| Crystal | Symmetry | System | Theory | Remark | Result | experiment |
|---|---|---|---|---|---|---|
| LaSc$_{4}$ | I4/m | - | DFT (r2SCAN) | - | cell volume per atom 27.1 Å³ per atom | - |
| Cs$_{3}$Ag$_{2}$HP$_{4}$O$_{14}$ | P$\bar{1}$ | - | DFT (r2SCAN) | - | density of states effective mass for electrons 11 mₑ; effective density of states in the conduction band at room temperature 9.1e+20 cm⁻³; energy separation to the next conduction band of the same spin 0.00 eV; effective mass of a hole (m*$_{h}$) 3.0 mₑ; density of states effective mass of holes 10 mₑ; N$_{V}$ (300 K) 8.1e+20 cm⁻³ | - |
| wurtzite HgTe | P63mc | - | DFT (r2SCAN) | - | cell volume per atom 35.6 Å³ per atom | HgTe (F-43m): volume 33.50 Å³/atom (diffraction) |
| Mg2B2O5 | P-1 | - | r²SCAN+SOC | - | spin splitting ΔE$_{VB}$ 0.00 meV; spin-splitting parameter α of the valence band 0.00 eV Å; spin splitting of the conduction band 0.00 meV; spin-splitting parameter α of the conduction band 0.00 eV Å | - |
| Pb$_{2}$Te$_{5}$ | C2/m | - | LAK | - | calculated electronic band gap 0.60 eV | - |
| Cu$_{2}$CdSiSeS$_{3}$ | Cm | Se-site vacancy, in the growth limit that most favours this defect | r²SCAN with HSE06 band edges | - | defect formation energy with E$_{F}$ halfway between the VBM and CBM 1.79 eV | - |
| ScIn$_{2}$N$_{3}$ | Imm2 | - | PET-OMat-S (machine-learned potential) | without LO-TO splitting | highest optical phonon frequency at Γ 562 1/cm | - |
| MgZnTiO$_{4}$ | Cm | - | AM05 | - | calculated lowest direct bandgap 2.328 eV | - |
| SrCa$_{4}$Se$_{5}$ | C2/m | (1 0 1) facet, SrCa$_{4}$Se$_{5}$-terminated, with SrCa$_{4}$Se$_{5}$ beneath | r²SCAN+rVV10 | - | surface energy per unit area 0.55 J m-2 | - |
| Ti$_{2}$CTe$_{2}$ | P$\bar{3}$m1 | - | r²SCAN+rVV10 | - | volume-normalized absorption cross section of a small nanosphere in water (400–700 nm) 14 μm²/μm³; volume-normalized absorption cross section of a small nanosphere in water (700–1350 nm) 5.6 μm²/μm³ | - |
| InSiP$_{3}$ | Pnma | H interstitial | r²SCAN with HSE06 band edges | - | (-/+) charge transition level above the VBM 0.32 eV; (-/+) charge transition level below the CBM 0.19 eV | - |
| Pr$_{2}$MoB$_{2}$O$_{9}$ | P$\bar{1}$ | substitutional Mg impurity at the Pr site, Wyckoff position 2i (0.13, 0.42, 0.31) | r²SCAN with HSE06 band edges | 4f levels left out | (-/0) charge transition level above the VBM 0.95 eV; (-/0) charge transition level below the CBM 3.78 eV | - |
| Sc$_{2}$SeS$_{2}$ | Immm | carriers: holes | PBEsol, with the gap widened to HSE06's | - | ε$_{∞}$ (scissor-corrected to the HSE06 gap) 7.4; static dielectric constant ε$_{0}$ with a scissor correction to the HSE06 gap 20.8 | - |
| KInPuCl5 | P-1 | - | r²SCAN+rVV10 shifted to the HSE06 gap | - | optical absorption edge at 1 μm⁻¹ (direct transitions only) 3.56 eV; calculated optical absorption onset relative to E$_{g}$ 0.28 eV; optical absorption edge at 10 μm⁻¹ (direct transitions only) 5.97 eV; direct optical absorption coefficient α at λ = 589 nm 0.00 per μm; η$_{max}$ of an ideal 0.5 μm thick solar cell (direct transitions only) 0.9 % | - |
| In (indium) | Cmcm | - | DFT (r2SCAN) | - | average In Bader charge 0.00 e | - |
| KHgInF$_{6}$ | P$\bar{3}$1c | - | DFT (r2SCAN) | - | m* of holes parallel to the (001) plane 25 mₑ | - |
| Zr$_{2}$FePdSb$_{2}$ | I$\bar{4}$2d | 57Fe nuclear gamma resonance (NGR) spectrum | DFT (r2SCAN) | - | Fe isomer shift relative to α-Fe 0.20 mm/s; nuclear quadrupole splitting of Fe 0.07 mm/s; Fe-site V$_{zz}$ 0.44 ×10²¹ V/m²; Fe quadrupolar asymmetry parameter η$_{Q}$ 0.00 | - |
| ZnGeN$_{2}$ (zinc germanium nitride) | R$\bar{3}$m | - | PET-OMat-S (machine-learned potential) | - | VRH shear modulus G 69.89 GPa; VRH-averaged elastic modulus E 187.1 GPa; elastic tensor component C$_{11}$ 407.0 GPa; elastic tensor component C$_{12}$ 113.0 GPa; elastic tensor component C$_{13}$ 77.28 GPa; elastic tensor component C$_{33}$ 390.9 GPa | - |
| Ca$_{3}$Ru$_{4}$Si$_{4}$ | I$\bar{4}$3m | - | DFT (r2SCAN) | - | ruthenium 4d occupation number per atom 7.7; barycentre of the filled part of the Ru 4d band referenced to the Fermi energy -2.51 eV; silicon 3p occupation number per atom 3.0; barycentre of the filled part of the Si 3p band referenced to the Fermi energy -3.16 eV | - |
| TiWInC | P6$_{3}$mc | - | DFT (PBEsol) | - | cell volume per atom 14.3 Å³ per atom | - |
| Zr$_{2}$GeSi | P2$_{1}$/m | - | DFT (r2SCAN) | - | elastic stiffness constant C$_{44}$ 137 GPa; elastic stiffness constant C$_{55}$ 88.3 GPa; elastic stiffness constant C$_{66}$ 67.0 GPa; elastic stiffness constant C$_{15}$ 0.4 GPa; elastic stiffness constant C$_{25}$ 3.2 GPa; elastic stiffness constant C$_{35}$ 4.5 GPa | - |
| GaBr$_{3}$ (gallium tribromide) | P2$_{1}$/c | - | DFT (r2SCAN) | - | lattice constant a 9.031 Å; unit-cell parameter b 5.780 Å; lattice parameter c 11.236 Å; unit-cell angle β 107.86 degrees | - |
| C$_{16}$H$_{14}$F$_{3}$N$_{3}$O$_{3}$ | P$\bar{1}$ | - | r²SCAN+rVV10 | - | average C Bader charge 0.50 e; average H Bader charge 0.11 e; average O Bader charge -1.21 e; average N Bader charge -1.28 e; average F Bader charge -0.68 e | - |
| RbFe(CO$_{3}$)(SeO$_{3}$) | R3 | - | r²SCAN+U+rVV10 | - | E$_{compound}$ − E$_{competing}$ phases 23 meV per atom | - |
| Ba$_{4}$W$_{2}$SO$_{7}$ | C2/m | - | mBEEF | - | density of states within about 0.4 eV of the Fermi energy 0.326 states/eV per atom | - |
| BaSr$_{5}$As$_{4}$ | C2/m | - | r²SCAN+rVV10 | - | compression modulus 35 GPa | - |
| CdTl$_{2}$SnPo$_{4}$ | I$\bar{4}$2m | - | r²SCAN+rVV10 | - | compression modulus 26 GPa | - |
| cubic neodymium hexaboride (111)/hexagonal titanium (0001) interface | - | - | r²SCAN+rVV10 | - | ideal work of separation 4.17 J m-2; minimum atom–atom distance between film and substrate 2.39 Å; ΔΦ (NdB$_{6}$ relative to Ti) -0.583 eV | - |
| B2 MnPd | Pm$\bar{3}$m | substitutional Cu impurity at the Mn site, site fraction 1/16 | DFT (r2SCAN) | - | density of states within about 0.4 eV of the Fermi energy 0.453 states/eV per atom; spin polarisation near the Fermi level -2.37 %; M$_{tot}$ per cell 4.618 μ_B; maximum atom-resolved spin moment 4.280 μ_B | - |
| NaY$_{2}$InS$_{4}$ | R$\bar{3}$m | - | DFT (r2SCAN) | - | calculated direct band gap 2.55 eV | - |
| LaZnAuAg | R3m | - | r²SCAN+SOC | - | cell volume per atom 22.3 Å³ per atom | - |
| Y$_{2}$Co$_{2}$Cu | C2/c | - | DFT (r2SCAN) | - | DOS at E$_{F}$ 0.52 per eV per atom | - |